Calculated properties

At the vdW-DF-cx level, YNi2B2C (I4/mmm) shows a K0 of 196 GPa. In the lab, it shows a bulk modulus of 201.6 GPa (single crystal, 77 K, from ultrasonic single-crystal elastic constants).

According to r²SCAN+rVV10, Ca3Pa2PuAs6 (C2/m) has a N(EF) with SOC of 0.72 per eV per atom.

According to r2SCAN meta-GGA, Ca4Zn3F14 (P-62m) has a no of 1.543 and a refractive index nc (E ∥ c) of 1.533.

At the HSE06 hybrid DFT level, BaAg2Te2 (P-1) shows a calculated smallest direct gap of 1.66 eV, a calculated band gap including spin-orbit coupling of 1.48 eV and a calculated Eg^dir (with SOC) of 1.48 eV.

According to HSE06 hybrid DFT, interstitial Ag in amorphous HfO2 (mean over sites) (remark: this method missed its lab check; a learned potential made the glass; often inside a band) has a vertical trap level above the valence band edge for q = +1 → +2 of -0.20 eV and an E_CBM − ε_vert(+1→+2) of 5.80 eV.

At the r2SCAN meta-GGA level, CeU4CN4 (R-3m) shows a N(EF) with SOC of 1.06 per eV per atom.

At the DD-RSH-CAM level, S vacancy in Y2ScInS6 (R3) (site 9b at 0.04 0.68 0.27) (remark: further charges may be stable) shows a transition level (2+/0) above Ev of 1.91 eV and a transition level (2+/0) below Ec of 1.17 eV.

According to HSE06 + spin-orbit coupling, holes in the valence band of BaCuAs (P63/mmc) has a S (600 K, doping 1e+18 cm⁻³) of 40 μV/K, a S (600 K, doping 1e+19 cm⁻³) of 130 μV/K and a S (600 K, doping 1e+20 cm⁻³) of 118 μV/K.

According to r2SCAN meta-GGA, K2Sb4S7 (C2/c) has a K0 of 19 GPa.

According to r2SCAN meta-GGA, FeGa2Se2S2 (C2) has an average QTAIM atomic volume of Fe of 14.2 Å^3, an average QTAIM atomic volume of Ga of 13.6 Å^3, an average QTAIM atomic volume of Se of 31.1 Å^3 and an average QTAIM atomic volume of S of 28.1 Å^3.

According to r²SCAN+rVV10, Cs4PbO3(001) (P21) (outermost layer O, subsurface Cs) has a surface energy γ of 0.28 J m⁻².

At the r²SCAN+rVV10 level, Ba2MgAg3Sb4 (P-4m2) shows a Drude plasma energy ħΩ_p of 4.13 eV, an rms electron group velocity at EF of 13.3 ×10⁵ m/s, a product of resistivity and mean free path of 38.7 ×10⁻¹⁶ Ω m², a min. plasma freq. of 0.34 eV, a ħω_p (max) of 5.05 eV and a best-axis ρλ of 25.9 ×10⁻¹⁶ Ω m².